trigonal ordered Mg0.2Zn0.8S (P3m1, no. 156) | HSE06 (remark: without LO-TO splitting) | highest optical phonon frequency at Γ 417 cm⁻¹
orthorhombic ordered Ge0.8Sn0.2Te (Immm, no. 71) | PBEsol (remark: without LO-TO splitting) | highest optical phonon frequency at Γ 149 cm⁻¹
monoclinic In2O3 (C2/m, no. 12), +3% uniaxial strain along [100], other dimensions held | PBEsol (remark: without LO-TO splitting) | highest optical phonon frequency at Γ 579 cm⁻¹ [measured: unstrained In2O3 (cubic bixbyite, Ia-3): highest zone-centre phonon = 628 cm⁻¹ (powder, 300 K, Raman scattering)]
trigonal Ru3AgNi2 (P3m1, no. 156) | PBEsol (remark: without LO-TO splitting) | highest optical phonon frequency at Γ 286 cm⁻¹
hexagonal ordered Si0.5Ge0.5 (P6_3mc, no. 186) | LDA (remark: without LO-TO splitting) | highest optical phonon frequency at Γ 411 cm⁻¹ [measured: Si0.5Ge0.5 (diamond-type random alloy, Fd-3m): highest zone-centre phonon = 490 cm⁻¹ (film, 300 K, Raman scattering)]
monoclinic Hg3Bi3Te5Se (Cm, no. 8) | PET-OMAD-S (machine-learned potential) (remark: without LO-TO splitting) | highest optical phonon frequency at Γ 118 cm⁻¹
triclinic C14H8CuF4N4O4 (P-1, no. 2) | r2SCAN+rVV10 (remark: without LO-TO splitting) | highest optical phonon frequency at Γ 3289 cm⁻¹
cubic IrCo7 (Fm-3m, no. 225) | HSE06 (remark: without LO-TO splitting) | highest optical phonon frequency at Γ 301 cm⁻¹
rhombohedral CdZn2In2O6 (R3m, no. 160) | MACE-MPA-0 (machine-learned potential) (remark: without LO-TO splitting) | highest optical phonon frequency at Γ 624 cm⁻¹
orthorhombic Sr2MgP2 (Ibam, no. 72) | r2SCAN+rVV10 (remark: without LO-TO splitting) | highest optical phonon frequency at Γ 360 cm⁻¹
orthorhombic Ti2TaW3 (Cmmm, no. 65) | PET-OMAD-S (machine-learned potential) (remark: without LO-TO splitting) | highest optical phonon frequency at Γ 265 cm⁻¹
orthorhombic MoTa3 (Immm, no. 71), at 8 GPa | HSE06 (remark: without LO-TO splitting) | highest optical phonon frequency at Γ 230 cm⁻¹
triclinic Zr11VO24 (P1, no. 1) | r2SCAN+U (remark: without LO-TO splitting) | highest optical phonon frequency at Γ 772 cm⁻¹
monoclinic CsH2N (P2_1/m, no. 11) | r2SCAN+D4 (remark: without LO-TO splitting) | highest optical phonon frequency at Γ 3425 cm⁻¹
MgPb5Se6 (R32) | MACE-MPA-0 (machine-learned potential) (remark: without LO-TO splitting) | highest optical phonon frequency at Γ 197 cm⁻¹
cubic Zr3SnO8 (P-43m, no. 215) | r2SCAN (remark: without LO-TO splitting) | highest optical phonon frequency at Γ 726 cm⁻¹
tetragonal AgZn2GaS4 (I-42m, no. 121) | PBEsol (remark: without LO-TO splitting) | highest optical phonon frequency at Γ 357 cm⁻¹
tetragonal CuGa3As2Te2 (P-4m2, no. 115), +1% biaxial strain in the (110) plane, other dimensions held | r2SCAN (remark: without LO-TO splitting) | highest optical phonon frequency at Γ 253 cm⁻¹
K3Cu3P2 (R-3m), at 1 GPa | PET-OMat-S+D3(BJ) (machine-learned potential) (remark: without LO-TO splitting) | highest optical phonon frequency at Γ 385 cm⁻¹
orthorhombic Cs2SnP2 (Ibam, no. 72) | MACE-MPA-0+D3(BJ) (machine-learned potential) (remark: without LO-TO splitting) | highest optical phonon frequency at Γ 304 cm⁻¹
SrRuAs (P4/nmm) | rVV10 (remark: without LO-TO splitting) | highest optical phonon frequency at Γ 241 cm⁻¹
tetragonal AgCuVO4 (I-4, no. 82) | r2SCAN (remark: without LO-TO splitting) | highest optical phonon frequency at Γ 807 cm⁻¹
hexagonal BaZnGe (P6_3/mmc, no. 194), +0.8% biaxial strain in the (0001) plane | MACE-MPA-0 (machine-learned potential) (remark: without LO-TO splitting) | highest optical phonon frequency at Γ 152 cm⁻¹
EuSiF6 (R-3m) | r2SCAN (remark: has imaginary modes; without LO-TO splitting) | highest optical phonon frequency at Γ 720 cm⁻¹
MnTiO3-I | PBEsol+U (remark: without LO-TO splitting) | highest optical phonon frequency at Γ 669 cm⁻¹ [measured: highest zone-centre phonon = 684 cm⁻¹ (ilmenite, ceramic, 300 K, Raman spectroscopy)]
CTe2 (Cmce), at 3 GPa | vdW-DF-C09 (remark: without LO-TO splitting) | highest optical phonon frequency at Γ 917 cm⁻¹
orthorhombic Mo2RhAg (Pmmm, no. 47), on the lattice of Mo2RhNi | HSE06 (remark: without LO-TO splitting) | highest optical phonon frequency at Γ 287 cm⁻¹
trigonal MgLaNi2P2 (P-3m1, no. 164), -0.5% biaxial strain in the (11-20) plane | MACE-MPA-0 (machine-learned potential) (remark: without LO-TO splitting) | highest optical phonon frequency at Γ 302 cm⁻¹
AgNi2VS4 (P-42m) | r2SCAN (remark: without LO-TO splitting) | highest optical phonon frequency at Γ 442 cm⁻¹
trigonal ordered MoTe0.5Se1.5 (P3m1, no. 156) | r2SCAN+rVV10 (remark: without LO-TO splitting) | highest optical phonon frequency at Γ 348 cm⁻¹
LiGaC (F-43m) | PBEsol (remark: without LO-TO splitting) | highest optical phonon frequency at Γ 539 cm⁻¹
hexagonal diamond Sn (P63/mmc), -0.5% biaxial strain in the (0001) plane | WC (remark: without LO-TO splitting) | highest optical phonon frequency at Γ 196 cm⁻¹ [measured: unstrained Sn (β-Sn, I41/amd): highest zone-centre phonon = 132.5 cm⁻¹ (Γ5 mode, neutron scattering)]